Calculated properties

formula  symmetry  case  measured  functional  remark  result
hexagonal MoO<sub>3</sub>  P6/mmm, hexagonal  -  MoO3 (Pnma): formation enthalpy = -180 kcal/mol  r²SCAN  -  formation energy -2.0 eV per atom
cubic Nb<sub>4</sub>Fe<sub>2</sub>N  Fd-3m, cubic  -  -  r²SCAN  -  field gradient Vzz (Fe) -2.17 ×10²¹ V/m²; field gradient's asymmetry (Fe) 0.00; field gradient Vzz (N) 0.27 ×10²¹ V/m²; field gradient's asymmetry (N) 0.00; quadrupole coupling size (N) 0.136 MHz; highest NQR line (N) 0.102 MHz
orthorhombic TaPt<sub>2</sub>Cu  Pmmn, orthorhombic  -  -  r²SCAN  -  bulk modulus 255 GPa
tetragonal AgCd<sub>2</sub>GaSe<sub>4</sub>  I-42m, tetragonal  point defect V<sub>Se</sub>  -  HSE06  -  transition level above valence band (+2/0) 0.85 eV; transition level below conduction band (+2/0) 0.59 eV
triclinic Tc<sub>2</sub>Br<sub>8</sub>F  P-1, triclinic  -  -  r2SCAN+rVV10  -  plasma frequency 0.82 eV; rms Fermi velocity 1.32 ×10⁵ m/s; resistivity times mean free path 102 ×10⁻¹⁶ Ω m²; lowest plasma frequency 0.47 eV; highest plasma frequency 1.16 eV; resistivity times mean free path along best axis 54.8 ×10⁻¹⁶ Ω m²
monoclinic FeSiO<sub>3</sub>  C2/c, monoclinic  -  FeSiO3 (phase not stated): formation enthalpy = -276 kcal/mol (298 K)  HSE06  -  formation energy -2.4 eV per atom
β-Cu<sub>2</sub>V<sub>2</sub>O<sub>7</sub>  C2/c, monoclinic  -  density = 3.86 g/cm³ (β (ziesite), measured specific gravity, synthetic), bulk modulus = 53.9 GPa (single crystal, single-crystal X-ray diffraction in helium)  r²SCAN  -  shear modulus 30.3 GPa; Young's modulus 80.8 GPa; Poisson ratio 0.33; density 3.87 g/cm³; hydrostatic bulk modulus 69.9 GPa; universal anisotropy index 2.5
hexagonal HoGa<sub>3</sub>  P6<sub>3</sub>/mmc, hexagonal  -  -  r²SCAN  -  elastic constant (C11) 140 GPa; elastic constant (C12) 44.9 GPa; elastic constant (C13) 45.6 GPa; elastic constant (C33) 156 GPa; elastic constant (C44) 61.9 GPa
trigonal Rb<sub>3</sub>NaOs<sub>2</sub>O<sub>8</sub>  P-3m1, trigonal  -  -  r²SCAN  -  volume 18 Å³ per atom
A-site-ordered perovskite NdCu3Fe4O12  -  temperature: 600 K  -  r2SCAN+U  -  isotopically pure lattice thermal conductivity 5.1 W/(m K); isochoric heat capacity 3.80 MJ/(m³ K); heat capacity weighted anharmonic linewidth percent of frequency 3.4; cubic forces at classical thermal displacements percent of harmonic 20
c-Zr3N4  I-43d  -  -  HSE06  -  formation energy -1.6 eV per atom
Eu2W3O12  C2/c  (010) surface, ending in 4 O over 2 O, from the bulk band edges  -  r²SCAN  -  surface ionization energy 7.9 eV
monoclinic NaMgBeF<sub>5</sub>  C2/c, monoclinic  -  -  r²SCAN  -  hole mass (along [10−1]) 8.7 m_e; hole mass (at 6° from [101]) 17 m_e; hole mass (along b) 50 m_e
CoSi  Pnma  +1% uniaxial strain along [010]  -  SevenNet-0 (machine-learned potential)  -  lowest optical phonon at the zone centre (negative if imaginary) 124.0 cm⁻¹
tetragonal Sc<sub>4</sub>HfPd<sub>5</sub>  P4/mmm, tetragonal  -  -  r²SCAN  -  width of hyperbolic range 0.00 eV; mean interband ε2 from 800 to 2500 nm 12
tetragonal Ti<sub>4</sub>WCo<sub>5</sub>  P4/mmm, tetragonal  -  -  MS-B86bl  doubtful  magnetic moment 0.5 μB per atom
tetragonal FeSb<sub>2</sub>O<sub>6</sub>  P4<sub>2</sub>/mnm, tetragonal  -  -  HSE06  -  computed least direct gap 0.33 eV
rhombohedral Zr<sub>6</sub>ON  R-3, rhombohedral  -  -  r²SCAN  -  bulk modulus 139 GPa
tetragonal MgNiPdF<sub>6</sub>  P4<sub>2</sub>nm, tetragonal  -  -  r2SCAN+U  -  formation energy -2.5 eV per atom
P21 HfZrO4(10-2) [ferroelectric hafnia (210)] on C2/c Ta2O5(100)  -  -  -  r2SCAN+rVV10 with HSE06 band edges  -  valence offset (film less substrate) 0.68 eV; conduction offset (film less substrate) 1.71 eV
orthorhombic Ca<sub>3</sub>BC<sub>17</sub>  Amm2, orthorhombic  spin-orbit: if heavy  -  isotropic Eliashberg theory in r2SCAN  -  superconducting temperature by isotropic Eliashberg theory 13.4 K
tetragonal K<sub>2</sub>SrSnTe<sub>4</sub>  I-42m, tetragonal  -  -  r2SCAN+rVV10 shifted to the HSE06 gap  -  computed onset above band gap 0.68 eV; onset of direct absorption at 10 per μm 2.58 eV; direct absorption at 589 nm 0.29 per μm; efficiency of an ideal solar cell 0.5 μm thick by direct absorption 12.6 %
tetragonal SnSe<sub>2</sub>  I-42d, tetragonal  -  SnSe2 (P-3m1): formation enthalpy = -124.7 kJ/mol (298 K)  r²SCAN  -  formation energy -0.4 eV per atom
orthorhombic SnGe<sub>2</sub>SiO<sub>8</sub>  Cmmm, orthorhombic  -1.6% strain applied along the [010] axis  -  rigid-ion Morse (force field)  -  volume 10 Å³ per atom
In2O3  Pbca  -  In2O3 (Ia-3): refractive index = 1.95 (at 1250 nm); In2O3 (bixbyite, Ia-3): electronic permittivity = 4.6  r²SCAN  -  electronic permittivity 4.58; ionic permittivity 8.25; refractive index 2.14; birefringence 0.025; reflectance below the gap 0.132; electronic polarisability 8.14 Å³ per formula unit
monoclinic K<sub>3</sub>La<sub>2</sub>BiS<sub>6</sub>  C2/m, monoclinic  -  -  r2SCAN+rVV10  -  electron density of states mass 2.1 m_e; effective density of conduction states at 300 K 7.8e+19 per cm³; distance to the next conduction band 0.17 eV; hole mass 3.0 m_e; hole density of states mass 11 m_e; effective density of valence states at 300 K 8.7e+20 per cm³
cubic BaPo  Fm-3m, cubic  (1 0 0) surface  -  HSE06, as a correction to r2SCAN+rVV10  -  surface ionisation energy by HSE06 4.56 eV; surface electron affinity by HSE06 at the most stable face 2.61 eV
rhombohedral Pb<sub>3</sub>Bi<sub>2</sub>Se<sub>6</sub>  R-3m, rhombohedral  -  -  r2SCAN+rVV10  -  volume 29 Å³ per atom
hexagonal CeUH<sub>2</sub>Br<sub>4</sub>  P-6m2, hexagonal  -  -  r2SCAN+rVV10  -  distance to the next valence band of its spin 0.00 eV
RuPd2Al3  P4/mmm  -  -  r²SCAN  -  volume 14 Å³ per atom
Pd4AuIn  C2/m  -  -  r²SCAN  -  interband ε2 (0.5 eV) 33; interband ε2 (0.75 eV) 28; interband ε2 (1 eV) 27; interband ε2 (1.25 eV) 23; interband ε2 (1.5 eV) 19; interband ε2 (2 eV) 15
Cu2SiSe3  Imm2  on the lattice of Cu2SiS3  -  HSE06  -  computed band gap 0.6 eV